First-principles data

wurtzite CdS, +2% biaxial strain in the (10-10) plane | DFT (LDA) | calculated smallest valence-to-conduction band gap at the same k-point: 0.860 eV [observed: unstrained CdS (P63mc): band gap = 2.42 eV]
trigonal As5In6P in #156 | B3LYP | calculated smallest valence-to-conduction band gap at the same k-point: 0.750 eV
MgGa2GeN4 in I-4, -0.75% biaxial strain in the (001) plane | GLLB-SC | calculated smallest valence-to-conduction band gap at the same k-point: 3.500 eV
tetragonal BaTiO3 in P4mm, +1% biaxial strain in the (100) plane, other dimensions held | r2SCAN+SOC | calculated smallest valence-to-conduction band gap at the same k-point: 2.685 eV [observed: unstrained BaTiO3 (tetragonal, P4mm): smallest direct gap = 3.05 eV (single crystal, 298 K, from k^2 extrapolation, optical absorption edge)]
rutile HfO2 in #136 | GW (G0W0 from PBE) | calculated smallest valence-to-conduction band gap at the same k-point: 5.530 eV [observed: HfO2 (phase not stated): smallest direct gap = 5.9 eV]
rhombohedral BInNP in #160 | DFT-HSE06 | calculated smallest valence-to-conduction band gap at the same k-point: 0.916 eV
BiSbSnTe4, atomically thin sheet, two layers, parallel, Te over Te | rev-vdW-DF2 | calculated smallest valence-to-conduction band gap at the same k-point: 0.773 eV
tetragonal BGeLiO4 in #82 | WC | calculated smallest valence-to-conduction band gap at the same k-point: 5.028 eV
C2Ca-I, +3% uniaxial strain along [110] | PBE0@PBE | calculated smallest valence-to-conduction band gap at the same k-point: 4.495 eV
rock-salt CsF in Fm-3m | GW (G0W0 from PBE) | calculated smallest valence-to-conduction band gap at the same k-point: 8.557 eV
Ge3N4 in P31c | optB88-vdW | calculated smallest valence-to-conduction band gap at the same k-point: 2.102 eV
cubic BAs in F-43m, +2.25% biaxial strain in the (001) plane, other dimensions held | GW (G0W0 from PBEsol) | calculated smallest valence-to-conduction band gap at the same k-point: 3.814 eV [observed: unstrained BAs (F-43m): smallest direct gap = 4.12 eV (298 K, ellipsometry)]
high quartz (O2Si) | HSE06+D3(BJ) | calculated smallest valence-to-conduction band gap at the same k-point: 7.628 eV [observed: O2Si (P42/mnm): optical gap = 8.75 eV (single crystal, 290 K, optical absorption threshold)]
zinc blende BP in #216, -1.2% biaxial strain in the (001) plane | PBE0 | calculated smallest valence-to-conduction band gap at the same k-point: 5.004 eV [observed: BP (F-43m): smallest direct gap = 4.25 eV (film, photo- and electroreflectance)]
(11-20) rhombohedral GaInO4Zn surface in #160, 6.7 Å film | DFT-PBE | calculated smallest valence-to-conduction band gap at the same k-point: 1.587 eV [observed: bulk GaInO4Zn (R-3m): band gap = 3.5 eV (single crystal)]
tetragonal S2SeTe2Zn5 in #119 | DFT (LDA) | calculated smallest valence-to-conduction band gap at the same k-point: 1.185 eV
ZrPtGe in F-43m, -1% uniaxial strain along [110] | mBJ | calculated smallest valence-to-conduction band gap at the same k-point: 1.920 eV
rhombohedral CuLaSe2 in #166 | PBE+U | calculated smallest valence-to-conduction band gap at the same k-point: 2.605 eV
SeTeW, atomically thin sheet | HSE06@PBE | calculated smallest valence-to-conduction band gap at the same k-point: 2.097 eV
PtS in P42/mmc, -3% biaxial strain in the (001) plane | GW (G0W0 from PBE) | calculated smallest valence-to-conduction band gap at the same k-point: 1.065 eV [observed: unstrained PtS (P42/mmc): optical gap = 0.8 eV (300 K, direct)]
CsPbIF2 in P4/mmm | DFT-PBE | calculated smallest valence-to-conduction band gap at the same k-point: 2.188 eV
tetragonal Au2KNaO2Rb4 in #123, -4.5% biaxial strain in the (001) plane, other dimensions held | DFT-PBEsol (remark: doubtful: the gap is so narrow that the bands may be crossed or inverted) | calculated smallest valence-to-conduction band gap at the same k-point: 0.182 eV
rock salt PbSe, +0.75% biaxial strain in the (001) plane | GW (G0W0 from PBE) | calculated smallest valence-to-conduction band gap at the same k-point: 0.650 eV [observed: unstrained PbSe (rocksalt, Fm-3m): smallest direct gap = 0.29 eV (300 K, direct)]
ClNa, -1.5% biaxial strain in the (001) plane | DFT-PBEsol | calculated smallest valence-to-conduction band gap at the same k-point: 5.131 eV [observed: unstrained ClNa (ClNa structure, Fm-3m): band gap = 8.5 eV (approximate value)]